DFT results

With PBEsol, we obtain for Hf3TaB8 in P6/mmm, no. 191 a density of states within about 0.4 eV of the Fermi level of 0.164 states/eV per atom, a shear modulus (Hill average) of 244.0 GPa, a Young's modulus (Hill average) of 566.5 GPa, an elastic constant C11 of 624.2 GPa, an elastic constant C12 of 85.17 GPa and an elastic constant C13 of 160.2 GPa.
Measurements on Ba (Im-3m) find a volume of 63.44 Å³/atom (300 K, diffraction). With r2SCAN, we obtain for face-centered cubic barium a volume of 66.6 Å³/atom.